1. Er2Tc3Os (P63/mmc): PBEsol+DMFT at 600 K with a fixed double counting, paramagnetic (remark: 4f levels left out; 4f moments left out) energy gap from paramagnetic DMFT 0.0 eV, effective mass enhancement from dynamical mean-field theory 1.11, DMFT electronic specific heat coefficient per formula unit 17.5 mJ/(mol K²), instantaneous local moment (DFT+DMFT) 1.75 Bohr magnetons, long-lived local magnetic moment (DMFT) 0.17 Bohr magnetons
2. MnCo2Ga4 (P4/mmm): PBEsol+DMFT at 600 K with a fixed double counting, paramagnetic energy gap from paramagnetic DMFT 0.0 eV, largest instantaneous local magnetic moment along one axis from DMFT 2.80 Bohr magnetons, long-lived local magnetic moment (DMFT) 2.27 Bohr magnetons
3. Co2MnSi (P4/mmm), double counting: fixed, bands: r2scan, kelvin: 600: r2SCAN+DMFT at 600 K with a fixed double counting, paramagnetic energy gap from paramagnetic DMFT 0.0 eV, largest persistent on-site moment along one axis in the paramagnetic DMFT solution 3.20 Bohr magnetons, largest instantaneous local magnetic moment along one axis from DMFT 3.42 Bohr magnetons [experimental value: Co2MnSi (full-Heusler, Fm-3m): band gap 0 eV (metallic, no gap)]
4. FeCo3Ni3B3 (P63mc), double counting: fixed, bands: r2scan, kelvin: 600: r2SCAN+DMFT at 600 K with a fixed double counting, paramagnetic energy gap from paramagnetic DMFT 0.0 eV, largest persistent on-site moment along one axis in the paramagnetic DMFT solution 0.96 Bohr magnetons, largest instantaneous local magnetic moment along one axis from DMFT 1.93 Bohr magnetons
5. Sc4Fe2NiBe (R-3m), double counting: fixed, bands: pbesol, kelvin: 600: PBEsol+DMFT at 600 K with a fixed double counting, paramagnetic energy gap from paramagnetic DMFT 0.0 eV, effective mass enhancement from dynamical mean-field theory 1.42, DMFT electronic specific heat coefficient per formula unit 27.8 mJ/(mol K²), largest persistent on-site moment along one axis in the paramagnetic DMFT solution 0.55 Bohr magnetons, largest instantaneous local magnetic moment along one axis from DMFT 1.85 Bohr magnetons
6. Sc2Co2NiCuIn2 (P-4m2), double counting: fixed, bands: r2scan, kelvin: 600: r2SCAN+DMFT at 600 K with a fixed double counting, paramagnetic energy gap from paramagnetic DMFT 0.0 eV, largest persistent on-site moment along one axis in the paramagnetic DMFT solution 0.54 Bohr magnetons, largest instantaneous local magnetic moment along one axis from DMFT 1.48 Bohr magnetons
7. MgNb3Fe2Co2Al16 (P4/mmm), double counting: fixed, bands: pbesol, kelvin: 600: PBEsol+DMFT at 600 K with a fixed double counting, paramagnetic energy gap from paramagnetic DMFT 0.0 eV, effective mass enhancement from dynamical mean-field theory 1.24, DMFT electronic specific heat coefficient per formula unit 27.1 mJ/(mol K²), largest persistent on-site moment along one axis in the paramagnetic DMFT solution 0.29 Bohr magnetons, largest instantaneous local magnetic moment along one axis from DMFT 1.70 Bohr magnetons
8. Mn9Co4Po3 (Cmmm), double counting: fixed, kelvin: 600: r2SCAN+DMFT at 600 K with a fixed double counting, paramagnetic energy gap from paramagnetic DMFT 0.0 eV, largest persistent on-site moment along one axis in the paramagnetic DMFT solution 4.17 Bohr magnetons, largest instantaneous local magnetic moment along one axis from DMFT 4.24 Bohr magnetons
9. Mn5Ge3 (P63/mcm): PBEsol+DMFT at 600 K with a fixed double counting, paramagnetic energy gap from paramagnetic DMFT 0.0 eV, largest instantaneous local magnetic moment along one axis from DMFT 3.41 Bohr magnetons, largest persistent on-site moment along one axis in the paramagnetic DMFT solution 3.18 Bohr magnetons [experimental value: band gap 0 eV (metallic, no gap)]
10. Mn5Si3C (P63/mcm), double counting: following, bands: r2scan, kelvin: 600: r2SCAN+DMFT at 600 K, paramagnetic energy gap from paramagnetic DMFT 0.0 eV, largest persistent on-site moment along one axis in the paramagnetic DMFT solution 0.79 Bohr magnetons
11. Ti3Zn (Pm-3m): PBEsol+DMFT at 600 K with a fixed double counting, paramagnetic energy gap from paramagnetic DMFT 0.0 eV, effective mass enhancement from dynamical mean-field theory 1.27, DMFT electronic specific heat coefficient per formula unit 12.0 mJ/(mol K²), largest instantaneous local magnetic moment along one axis from DMFT 1.72 Bohr magnetons, largest persistent on-site moment along one axis in the paramagnetic DMFT solution 0.27 Bohr magnetons
12. Fe6Ga (C2/m), double counting: fixed, bands: pbesol, kelvin: 600: PBEsol+DMFT at 600 K with a fixed double counting, paramagnetic energy gap from paramagnetic DMFT 0.0 eV, largest persistent on-site moment along one axis in the paramagnetic DMFT solution 1.94 Bohr magnetons, largest instantaneous local magnetic moment along one axis from DMFT 2.42 Bohr magnetons
13. Fe2NiPdAl4 (R-3m), double counting: fixed, bands: pbesol, kelvin: 600: PBEsol+DMFT at 600 K with a fixed double counting, paramagnetic energy gap from paramagnetic DMFT 0.0 eV, effective mass enhancement from dynamical mean-field theory 1.99, DMFT electronic specific heat coefficient per formula unit 22.6 mJ/(mol K²), largest persistent on-site moment along one axis in the paramagnetic DMFT solution 0.65 Bohr magnetons, largest instantaneous local magnetic moment along one axis from DMFT 1.73 Bohr magnetons
14. NaY3Fe4Sn12 (Pm-3n), double counting: fixed, bands: pbesol, kelvin: 600: PBEsol+DMFT at 600 K with a fixed double counting, paramagnetic energy gap from paramagnetic DMFT 0.0 eV, effective mass enhancement from dynamical mean-field theory 1.52, DMFT electronic specific heat coefficient per formula unit 33.6 mJ/(mol K²), largest persistent on-site moment along one axis in the paramagnetic DMFT solution 0.62 Bohr magnetons, largest instantaneous local magnetic moment along one axis from DMFT 1.84 Bohr magnetons
15. Nb3Mn3AlSi2 (P-62m), double counting: fixed, bands: r2scan, kelvin: 600: r2SCAN+DMFT at 600 K with a fixed double counting, paramagnetic energy gap from paramagnetic DMFT 0.0 eV, largest persistent on-site moment along one axis in the paramagnetic DMFT solution 1.04 Bohr magnetons, largest instantaneous local magnetic moment along one axis from DMFT 2.24 Bohr magnetons
16. Ti3ZnN (Cmcm): PBEsol+DMFT at 600 K with a fixed double counting, paramagnetic energy gap from paramagnetic DMFT 0.0 eV, effective mass enhancement from dynamical mean-field theory 1.18, DMFT electronic specific heat coefficient per formula unit 11.1 mJ/(mol K²), largest instantaneous local magnetic moment along one axis from DMFT 1.62 Bohr magnetons, largest persistent on-site moment along one axis in the paramagnetic DMFT solution 0.15 Bohr magnetons
17. Nb3Ga2C (P4132): PBEsol+DMFT at 600 K with a fixed double counting, paramagnetic energy gap from paramagnetic DMFT 0.0 eV, effective mass enhancement from dynamical mean-field theory 1.10, DMFT electronic specific heat coefficient per formula unit 3.3 mJ/(mol K²), largest instantaneous local magnetic moment along one axis from DMFT 1.69 Bohr magnetons, largest persistent on-site moment along one axis in the paramagnetic DMFT solution 0.00 Bohr magnetons
18. ZrCo4Rh5 (P4/m), double counting: fixed, bands: r2scan, kelvin: 600: r2SCAN+DMFT at 600 K with a fixed double counting, paramagnetic energy gap from paramagnetic DMFT 0.0 eV, largest persistent on-site moment along one axis in the paramagnetic DMFT solution 0.85 Bohr magnetons, largest instantaneous local magnetic moment along one axis from DMFT 1.66 Bohr magnetons
19. Fe3Co (P4/mmm): r2SCAN+DMFT at 600 K with a fixed double counting, paramagnetic energy gap from paramagnetic DMFT 0.0 eV, largest instantaneous local magnetic moment along one axis from DMFT 2.49 Bohr magnetons, largest persistent on-site moment along one axis in the paramagnetic DMFT solution 2.08 Bohr magnetons
20. Fe5Al4Si (P4/mmm), double counting: fixed, bands: r2scan, kelvin: 600: r2SCAN+DMFT at 600 K with a fixed double counting, paramagnetic energy gap from paramagnetic DMFT 0.0 eV, largest persistent on-site moment along one axis in the paramagnetic DMFT solution 1.44 Bohr magnetons, largest instantaneous local magnetic moment along one axis from DMFT 2.05 Bohr magnetons
21. Ni2Pd6Te (I4/mmm), double counting: fixed, bands: pbesol, kelvin: 600: PBEsol+DMFT at 600 K with a fixed double counting, paramagnetic energy gap from paramagnetic DMFT 0.0 eV, largest persistent on-site moment along one axis in the paramagnetic DMFT solution 0.81 Bohr magnetons, largest instantaneous local magnetic moment along one axis from DMFT 1.07 Bohr magnetons
22. MnBe (Pm-3m): PBEsol+DMFT at 600 K with a fixed double counting, paramagnetic energy gap from paramagnetic DMFT 0.0 eV, largest instantaneous local magnetic moment along one axis from DMFT 2.75 Bohr magnetons, largest persistent on-site moment along one axis in the paramagnetic DMFT solution 2.25 Bohr magnetons
23. Mn2Fe3Ga3 (C2/m), double counting: fixed, bands: r2scan, kelvin: 600: r2SCAN+DMFT at 600 K with a fixed double counting, paramagnetic energy gap from paramagnetic DMFT 0.0 eV, largest persistent on-site moment along one axis in the paramagnetic DMFT solution 3.11 Bohr magnetons, largest instantaneous local magnetic moment along one axis from DMFT 3.37 Bohr magnetons
24. HfTiCrMn3 (R-3m): PBEsol+DMFT at 600 K with a fixed double counting, paramagnetic energy gap from paramagnetic DMFT 0.0 eV, effective mass enhancement from dynamical mean-field theory 2.00, DMFT electronic specific heat coefficient per formula unit 45.0 mJ/(mol K²), largest instantaneous local magnetic moment along one axis from DMFT 2.32 Bohr magnetons, largest persistent on-site moment along one axis in the paramagnetic DMFT solution 1.00 Bohr magnetons
25. Nb2Mo2Mn8InAlSn2 (P4/mmm), double counting: fixed, bands: r2scan, kelvin: 600: r2SCAN+DMFT at 600 K with a fixed double counting, paramagnetic energy gap from paramagnetic DMFT 0.0 eV, largest persistent on-site moment along one axis in the paramagnetic DMFT solution 1.04 Bohr magnetons, largest instantaneous local magnetic moment along one axis from DMFT 2.26 Bohr magnetons
26. Sc3VFe5 (R-3m), u: 6.1, double counting: fixed, bands: pbesol, kelvin: 600: PBEsol+DMFT at 600 K with U = 6.1 eV and a fixed double counting, paramagnetic energy gap from paramagnetic DMFT 0.0 eV, effective mass enhancement from dynamical mean-field theory 2.07, DMFT electronic specific heat coefficient per formula unit 105.3 mJ/(mol K²), largest persistent on-site moment along one axis in the paramagnetic DMFT solution 1.03 Bohr magnetons, largest instantaneous local magnetic moment along one axis from DMFT 2.08 Bohr magnetons
27. CoPd2Te2 (Ibam), double counting: fixed, bands: pbesol, kelvin: 600: PBEsol+DMFT at 600 K with a fixed double counting, paramagnetic energy gap from paramagnetic DMFT 0.0 eV, effective mass enhancement from dynamical mean-field theory 1.24, DMFT electronic specific heat coefficient per formula unit 5.2 mJ/(mol K²), largest persistent on-site moment along one axis in the paramagnetic DMFT solution 0.17 Bohr magnetons, largest instantaneous local magnetic moment along one axis from DMFT 1.40 Bohr magnetons
28. MgVMo3N6 (P-6c2), double counting: fixed, bands: r2scan, kelvin: 300: r2SCAN+DMFT at 300 K with a fixed double counting, paramagnetic energy gap from paramagnetic DMFT 0.0 eV, largest persistent on-site moment along one axis in the paramagnetic DMFT solution 0.83 Bohr magnetons, largest instantaneous local magnetic moment along one axis from DMFT 1.78 Bohr magnetons
29. Y4CoTe (R3m), double counting: fixed, bands: r2scan, kelvin: 600: r2SCAN+DMFT at 600 K with a fixed double counting, paramagnetic energy gap from paramagnetic DMFT 0.0 eV, effective mass enhancement from dynamical mean-field theory 1.05, largest persistent on-site moment along one axis in the paramagnetic DMFT solution 0.10 Bohr magnetons, largest instantaneous local magnetic moment along one axis from DMFT 1.41 Bohr magnetons
30. V2GeN (P63/mmc), double counting: fixed, bands: pbesol, kelvin: 600: PBEsol+DMFT at 600 K with a fixed double counting, paramagnetic energy gap from paramagnetic DMFT 0.0 eV, effective mass enhancement from dynamical mean-field theory 1.34, DMFT electronic specific heat coefficient per formula unit 13.3 mJ/(mol K²), largest persistent on-site moment along one axis in the paramagnetic DMFT solution 0.30 Bohr magnetons, largest instantaneous local magnetic moment along one axis from DMFT 1.85 Bohr magnetons [experimental value: V2GeN (P63/mmc): band gap 0 eV (metallic, no gap)]
31. Co2Pd14S7 (Fmm2), double counting: fixed, bands: pbesol, kelvin: 600: PBEsol+DMFT at 600 K with a fixed double counting, paramagnetic energy gap from paramagnetic DMFT 0.0 eV, effective mass enhancement from dynamical mean-field theory 2.01, DMFT electronic specific heat coefficient per formula unit 98.6 mJ/(mol K²), largest persistent on-site moment along one axis in the paramagnetic DMFT solution 1.29 Bohr magnetons, largest instantaneous local magnetic moment along one axis from DMFT 1.78 Bohr magnetons
32. Hf3NbCo8 (R3m): r2SCAN+DMFT at 600 K with a fixed double counting, paramagnetic energy gap from paramagnetic DMFT 0.0 eV, effective mass enhancement from dynamical mean-field theory 1.36, DMFT electronic specific heat coefficient per formula unit 53.3 mJ/(mol K²), instantaneous local moment (DFT+DMFT) 1.761 Bohr magnetons, long-lived local magnetic moment (DMFT) 0.22 Bohr magnetons